r²SCAN+rVV10 run on HgBi2 (space group C2/c, #15) finished: theoretical energy gap = 0.00 eV
r²SCAN run on La2RuSi (space group Amm2) finished: shortest Ru–Si bond length = 2.46 Å, shortest La–Ru bond length = 3.01 Å, shortest La–Si bond length = 3.09 Å
DD-r²SCANH run on rhombohedral boron nitride, neutral interstitial helium atom, periodic cell with 50 atoms finished: theoretical largest eigenvalue gap in the neighborhood of the Fermi level = 6.544 eV, theoretical highest occupied to lowest unoccupied eigenvalue gap = 6.544 eV; vs experimental value: undoped BN (3-layer polytype, R3m): optical gap = 5.95 eV (8 K, micro-photoluminescence)
rev-vdW-DF2 run on MnS2 (manganese disulfide) (space group P-3m1, #164), +3.6% isotropic strain within the (0001) plane finished: atomic orbital magnetic moment (most magnetic element) = 0.002 Bohr magnetons, strain energy per atom = 16.57 meV per atom, mean in-plane stress σ∥ (positive = tensile) = 4.629 GPa